{"formula": "monoclinic Zr3PtGa3", "sg": "C2/m", "xc": "r²SCAN", "calculated electronic band gap [eV]": 0.00}
{"formula": "DyPt2Ge2", "sg": "I4/mmm", "xc": "r²SCAN", "remark": "4f levels left out", "calculated electronic band gap [eV]": 0.00}
{"formula": "Cs6PtCl2", "sg": "Pnnm", "xc": "r2SCAN+rVV10", "calculated electronic band gap [eV]": 0.00}
{"formula": "orthorhombic BiTaO4 (bismuth tantalate)", "sg": "Pnna", "xc": "rev-vdW-DF2", "calculated electronic band gap [eV]": 2.97, "experimental value": "BiTaO4 (P-1): band gap = 2.77 eV (powder, UV-visible diffuse reflectance)"}
{"formula": "In2GeF6", "sg": "C2/m", "case": "on the lattice of In2TiF6", "xc": "HSE06", "calculated electronic band gap [eV]": 3.14}
{"formula": "triclinic Ag5Cl7", "sg": "P-1", "xc": "HSE06", "calculated electronic band gap [eV]": 0.00}
{"formula": "K2AgMnBr6", "sg": "P21/c", "xc": "HSE06", "calculated electronic band gap [eV]": 0.00}
{"formula": "rhombohedral Al2CO (aluminum monoxycarbide)", "sg": "R-3m", "case": "+3% biaxial strain in the (11-20) plane", "xc": "vdW-DF", "calculated electronic band gap [eV]": 0.36}
{"formula": "triclinic K2MnGeCl6", "sg": "P-1", "xc": "HSE06", "calculated electronic band gap [eV]": 3.75}
{"formula": "monoclinic HfTaS2Se2", "sg": "C2/m", "case": "nanosheet, 1 layer", "xc": "r2SCAN+rVV10+SOC", "calculated electronic band gap [eV]": 0.00}
{"formula": "monoclinic Cr2VTe4", "sg": "C2/m", "xc": "HSE06", "calculated electronic band gap [eV]": 0.00}
{"formula": "cubic Rb3TaTe4", "sg": "I-43m", "case": "+3.6% biaxial strain in the (001) plane", "xc": "r2SCAN+rVV10", "calculated electronic band gap [eV]": 1.66}
{"formula": "FeMn2Pt2Ni4", "sg": "Immm", "xc": "PBEsol", "remark": "not the ground state", "calculated electronic band gap [eV]": 0.00}
{"formula": "rhombohedral RbBiCu2Cl6", "sg": "R-3", "xc": "HSE06", "calculated electronic band gap [eV]": 3.50}
{"formula": "(100) tetragonal AgCu2Al2 surface", "sg": "P4/mbm", "case": "10.7 Å film", "xc": "HISS", "calculated electronic band gap [eV]": 0.00}
{"formula": "monoclinic BaPb2Br5Cl", "sg": "Cm", "xc": "PBEsol+D3(BJ)", "calculated electronic band gap [eV]": 3.18}